DFT results

With PET-OMAD-S (machine-learned potential), we obtain for RbBi$_{2}$ (No. 227) a G$_{H}$ of 12.35 GPa, a Young's modulus (Voigt–Reuss–Hill average) of 32.63 GPa, a c$_{11}$ of 45.85 GPa, a c$_{12}$ of 22.59 GPa, a c$_{44}$ of 12.86 GPa and a Poisson's ratio (Hill) of 0.321.
With PET-OMat-S (machine-learned potential), we obtain for Ti$_{2}$NbRu$_{3}$ (No. 123) a G$_{H}$ of 90.81 GPa, a Young's modulus (Voigt–Reuss–Hill average) of 238.6 GPa, a c$_{11}$ of 355.4 GPa, a c$_{12}$ of 123.4 GPa, a c$_{13}$ of 158.8 GPa and a c$_{33}$ of 329.2 GPa.
Calculations on NaMgAs (No. 129) with PET-OMAD-S (machine-learned potential) yield a G$_{H}$ of 18.66 GPa, a Young's modulus (Voigt–Reuss–Hill average) of 46.93 GPa, a c$_{11}$ of 71.86 GPa, a c$_{12}$ of 8.33 GPa, a c$_{13}$ of 17.51 GPa and a c$_{33}$ of 59.97 GPa.
With PET-OMAD-S (machine-learned potential), we obtain for SrCaZnN$_{2}$ (No. 63) a G$_{H}$ of 37.48 GPa, a Young's modulus (Voigt–Reuss–Hill average) of 96.46 GPa, a largest normal-mode wavenumber at the simulation cell's Brillouin-zone center of 672.1 cm⁻¹, an energy of mixing ΔE$_{mix}$ (reference states: Ca$_{2}$ZnN$_{2}$ and Sr$_{2}$ZnN$_{2}$, both in space group I4/mmm) of 22.77 meV atom⁻¹, a Poisson's ratio (Hill) of 0.287 and a speed of sound (longitudinal, polycrystalline) of 5.412 km s⁻¹.
With PET-OMAD-S (machine-learned potential), we obtain for nitratine (NaNO$_{3}$) a G$_{H}$ of 15.28 GPa, a Young's modulus (Voigt–Reuss–Hill average) of 38.85 GPa, a c$_{11}$ of 60.12 GPa, a c$_{12}$ of 21.47 GPa, a c$_{13}$ of 17.33 GPa and a c$_{33}$ of 33.73 GPa. Experimentally, it has a shear modulus of 12 GPa (nitratine, single crystal, 298 K, isotropic average), a C11 of 54.6 GPa (nitratine, single crystal, 298 K), a C12 of 18.9 GPa (nitratine, single crystal, 298 K), a C13 of 19.3 GPa (nitratine, single crystal, 298 K) and a C33 of 37.4 GPa (soda niter, single crystal, 298 K).
With PET-OMAD-S (machine-learned potential), we obtain for AlB2-type YB2 (P6/mmm) a G$_{H}$ of 139.6 GPa, a Young's modulus (Voigt–Reuss–Hill average) of 321.5 GPa, a c$_{11}$ of 329.1 GPa, a c$_{12}$ of 50.49 GPa, a c$_{13}$ of 78.29 GPa and a c$_{33}$ of 312.6 GPa.
Calculations on ordered Mg$_{0.5}$Zn$_{0.5}$O (No. 166) with DFT-PBEsol yield a G$_{H}$ of 84.59 GPa, a Young's modulus (Voigt–Reuss–Hill average) of 218.2 GPa, a c$_{11}$ of 309.7 GPa, a c$_{12}$ of 110.6 GPa and a c$_{13}$ of 98.82 GPa.
Calculations on ordered Cd$_{0.5}$Zn$_{0.5}$Bi$_{2}$ (No. 22) with PET-OMat-S (machine-learned potential) yield a G$_{H}$ of 7.65 GPa, a Young's modulus (Voigt–Reuss–Hill average) of 20.96 GPa, a Poisson's ratio (Hill) of 0.370, a speed of sound (longitudinal, polycrystalline) of 2.120 km s⁻¹, a transverse elastic wave velocity in the polycrystal of 0.961 km s⁻¹ and a Θ$_{D}$ (elastic) of 99.69 K.
Calculations on T2-MgAl$_{2}$C$_{2}$ (+1.6% biaxial strain in the (11-20) plane) with DFT-PBEsol yield a G$_{H}$ of 86.05 GPa, a Young's modulus (Voigt–Reuss–Hill average) of 210.0 GPa, a strain energy of 5.179 meV atom⁻¹, a mean in-plane stress σ$_{∥}$ (positive = tensile) of 4.618 GPa and a Poisson's ratio (Hill) of 0.220.
Calculations on RbLaO$_{2}$ (No. 166) with DFT-PBEsol yield a G$_{H}$ of 36.73 GPa, a Young's modulus (Voigt–Reuss–Hill average) of 94.15 GPa, a c$_{11}$ of 158.2 GPa, a c$_{12}$ of 57.14 GPa and a c$_{13}$ of 33.76 GPa.
With DFT-PBEsol, we obtain for half-Heusler LiZnP a G$_{H}$ of 54.98 GPa, a Young's modulus (Voigt–Reuss–Hill average) of 130.8 GPa, a c$_{11}$ of 135.3 GPa, a c$_{12}$ of 37.80 GPa and a c$_{44}$ of 59.57 GPa.
Calculations on ordered AlP$_{0.5}$Sb$_{0.5}$ (No. 160) with PET-OMAD-S (machine-learned potential) yield a G$_{H}$ of 30.27 GPa, a Young's modulus (Voigt–Reuss–Hill average) of 78.38 GPa, a c$_{11}$ of 104.4 GPa, a c$_{12}$ of 43.40 GPa, a c$_{13}$ of 37.84 GPa and a c$_{33}$ of 126.8 GPa.
Calculations on Pt3IrAl4 (R3) with PET-OMat-S (machine-learned potential) yield a G$_{H}$ of 74.49 GPa, a Young's modulus (Voigt–Reuss–Hill average) of 197.7 GPa, a c$_{11}$ of 288.9 GPa, a c$_{12}$ of 140.8 GPa, a c$_{13}$ of 141.3 GPa and a c$_{33}$ of 286.5 GPa.
Calculations on zircon-type LaPO$_{4}$ with DFT-PBEsol yield a G$_{H}$ of 37.71 GPa, a Young's modulus (Voigt–Reuss–Hill average) of 102.8 GPa, a c$_{11}$ of 215.1 GPa, a c$_{12}$ of 29.01 GPa and a c$_{13}$ of 91.83 GPa. Experimentally, LaPO4 (P21/c) has a shear modulus of 58 GPa (polycrystal). Experimentally, LaPO4 (monazite, P21/c) has a Young's modulus of 133 GPa.
Calculations on zircon-type ScPO$_{4}$ with DFT-PBEsol yield a G$_{H}$ of 84.94 GPa, a Young's modulus (Voigt–Reuss–Hill average) of 217.9 GPa, a c$_{11}$ of 291.5 GPa, a c$_{12}$ of 44.29 GPa, a c$_{13}$ of 120.2 GPa and a c$_{33}$ of 403.1 GPa.
Calculations on theta-Al2Cu (I4/mcm) (at 3 GPa) with PET-OMAD-S (machine-learned potential) yield a G$_{H}$ of 39.07 GPa, a Young's modulus (Voigt–Reuss–Hill average) of 105.3 GPa, a c$_{11}$ of 168.0 GPa, a c$_{12}$ of 90.96 GPa, a c$_{13}$ of 87.06 GPa and a c$_{33}$ of 176.2 GPa. In the lab, Al2Cu (I4/mcm) at ambient pressure shows a shear modulus of 41.4 GPa (4.2 K, ultrasonic pulse-echo) and a Young's modulus of 110 GPa.
With MACE-MPA-0 (machine-learned potential), we obtain for ordered Mg$_{0.5}$Zn$_{0.375}$Hg$_{0.125}$Se$_{0.25}$Te$_{0.75}$ (No. 8) a G$_{H}$ of 15.53 GPa, a Young's modulus (Voigt–Reuss–Hill average) of 41.19 GPa, a largest normal-mode wavenumber at the simulation cell's Brillouin-zone center of 252.4 cm⁻¹, an energy of mixing ΔE$_{mix}$ (reference states: Mg$_{2}$Hg$_{2}$SeTe$_{3}$ and Mg$_{2}$Zn$_{2}$SeTe$_{3}$, both in space group Pmm2) of 2.118 meV atom⁻¹, a Poisson's ratio (Hill) of 0.326 and a speed of sound (longitudinal, polycrystalline) of 3.578 km s⁻¹.
Calculations on HfSiC$_{2}$ (No. 186) with MACE-MPA-0 (machine-learned potential) (remark: doubtful: it relaxed to a cell whose proportions differ from the given one's by over 8%) yield a G$_{H}$ of 49.80 GPa, a Young's modulus (Voigt–Reuss–Hill average) of 134.9 GPa, a c$_{11}$ of 250.6 GPa, a c$_{12}$ of 161.1 GPa, a c$_{13}$ of 95.86 GPa and a c$_{33}$ of 208.0 GPa.
Calculations on zinc-blende ZnO (at 1.5 GPa) with DFT-PBEsol yield a G$_{H}$ of 37.57 GPa, a Young's modulus (Voigt–Reuss–Hill average) of 104.2 GPa, a c$_{11}$ of 177.3 GPa, a c$_{12}$ of 141.7 GPa and a c$_{44}$ of 61.60 GPa. When ZnO (hexagonal, P63mc) at ambient pressure is measured, the shear modulus is 45 GPa (293 K, polycrystal average from single-crystal data). When ZnO (wurtzite, P63mc) at ambient pressure is measured, the Young's modulus is 124 GPa.
Calculations on CsAu (No. 221) with DFT-PBEsol yield a G$_{H}$ of 8.22 GPa, a Young's modulus (Voigt–Reuss–Hill average) of 20.89 GPa, a c$_{11}$ of 22.29 GPa, a c$_{12}$ of 11.61 GPa and a c$_{44}$ of 10.98 GPa.
Calculations on vacancy-ordered double perovskite Cs2PtCl6 (Fm-3m) with DFT-PBEsol yield a G$_{H}$ of 6.74 GPa, a Young's modulus (Voigt–Reuss–Hill average) of 16.96 GPa, a c$_{11}$ of 18.94 GPa, a c$_{12}$ of 8.09 GPa and a c$_{44}$ of 7.79 GPa.
With DFT-PBE, we obtain for rock-salt SrO (No. 225) a G$_{H}$ of 55.69 GPa, a Young's modulus (Voigt–Reuss–Hill average) of 137.0 GPa, a c$_{11}$ of 161.9 GPa, a c$_{12}$ of 46.11 GPa, a c$_{44}$ of 54.27 GPa and a Poisson's ratio (Hill) of 0.230. Experiment gives SrO (Fm-3m) a shear modulus of 59 GPa (cubic, polycrystal, 293 K), a Young's modulus of 143 GPa (cubic, polycrystal, 293 K, isotropic average from single-crystal data), a C11 of 160.1 GPa (cubic, single crystal, 300 K), a C12 of 45 GPa (ultrasonic pulse-echo), a C44 of 55.6 GPa (298 K) and a Poisson's ratio of 0.235 (isotropic average of measured elastic constants).
With DFT-PBEsol, we obtain for chalcopyrite CuGaTe$_{2}$ (No. 122) a G$_{H}$ of 26.59 GPa, a Young's modulus (Voigt–Reuss–Hill average) of 68.86 GPa, a c$_{11}$ of 79.16 GPa, a c$_{12}$ of 44.83 GPa and a c$_{13}$ of 44.45 GPa. In experiments on it, the Young's modulus is 60.4 GPa (chalcopyrite, ultrasound).
Calculations on WVC (No. 119) with PET-OMAD-S (machine-learned potential) yield a G$_{H}$ of 92.70 GPa, a Young's modulus (Voigt–Reuss–Hill average) of 245.4 GPa, a c$_{11}$ of 533.4 GPa, a c$_{12}$ of 157.6 GPa, a c$_{13}$ of 175.2 GPa and a c$_{33}$ of 215.9 GPa.
With PET-OMAD-S (machine-learned potential), we obtain for Ga$_{3}$P$_{2}$As (No. 156) a G$_{H}$ of 42.84 GPa, a Young's modulus (Voigt–Reuss–Hill average) of 107.6 GPa, a c$_{11}$ of 138.3 GPa, a c$_{12}$ of 45.13 GPa, a c$_{13}$ of 35.91 GPa and a c$_{33}$ of 149.3 GPa.
With PET-OMat-S+D3(BJ) (machine-learned potential), we obtain for InBN$_{2}$ (No. 115) a G$_{H}$ of 109.1 GPa, a Young's modulus (Voigt–Reuss–Hill average) of 278.4 GPa, a c$_{11}$ of 369.7 GPa, a c$_{12}$ of 75.28 GPa, a c$_{13}$ of 148.0 GPa and a c$_{33}$ of 403.5 GPa.
Calculations on ZnSe with DFT-PBEsol yield a G$_{H}$ of 28.73 GPa, a Young's modulus (Voigt–Reuss–Hill average) of 75.31 GPa, a c$_{11}$ of 90.03 GPa, a c$_{12}$ of 54.46 GPa, a c$_{44}$ of 39.62 GPa and a Poisson's ratio (Hill) of 0.311. Measurements on it find a shear modulus of 29.1 GPa, a Young's modulus of 69 GPa, a C11 of 82.6 GPa (cubic), a C12 of 50.6 GPa (295 K, ultrasonic pulse echo), a C44 of 39.2 GPa (zinc blende) and a Poisson's ratio of 0.28 (sphalerite, CVD material).
With MACE-MPA-0 (machine-learned potential), we obtain for Ru$_{2}$Co$_{3}$Au$_{3}$ (No. 99) a G$_{H}$ of 52.50 GPa, a Young's modulus (Voigt–Reuss–Hill average) of 142.4 GPa, a c$_{11}$ of 220.3 GPa, a c$_{12}$ of 120.8 GPa, a c$_{13}$ of 149.4 GPa and a c$_{33}$ of 202.9 GPa.
Calculations on ZrMoN$_{2}$ (No. 187) with MACE-MPA-0 (machine-learned potential) (remark: doubtful: it relaxed to a cell whose proportions differ from the given one's by over 8%) yield a G$_{H}$ of 88.76 GPa, a Young's modulus (Voigt–Reuss–Hill average) of 235.0 GPa, a c$_{11}$ of 383.0 GPa, a c$_{12}$ of 214.5 GPa, a c$_{13}$ of 170.5 GPa and a c$_{33}$ of 228.3 GPa.
With PET-OMat-S+D3(BJ) (machine-learned potential), we obtain for ordered Cs$_{0.5}$Rb$_{0.5}$CaI$_{3}$ (No. 123) a G$_{H}$ of 9.14 GPa, a Young's modulus (Voigt–Reuss–Hill average) of 23.30 GPa, a c$_{11}$ of 38.93 GPa, a c$_{12}$ of 6.51 GPa, a c$_{13}$ of 6.20 GPa and a c$_{33}$ of 39.17 GPa.
With PET-OMAD-S (machine-learned potential), we obtain for WV$_{2}$Ru (No. 225) a G$_{H}$ of 118.5 GPa, a Young's modulus (Voigt–Reuss–Hill average) of 306.7 GPa, a c$_{11}$ of 427.5 GPa, a c$_{12}$ of 157.8 GPa, a c$_{44}$ of 108.8 GPa and a Poisson's ratio (Hill) of 0.294.
With MACE-MPA-0 (machine-learned potential), we obtain for HfVWC2 (R3m) a G$_{H}$ of 98.02 GPa, a Young's modulus (Voigt–Reuss–Hill average) of 261.2 GPa, a c$_{11}$ of 418.1 GPa, a c$_{12}$ of 166.8 GPa, a c$_{13}$ of 190.0 GPa and a c$_{33}$ of 412.1 GPa.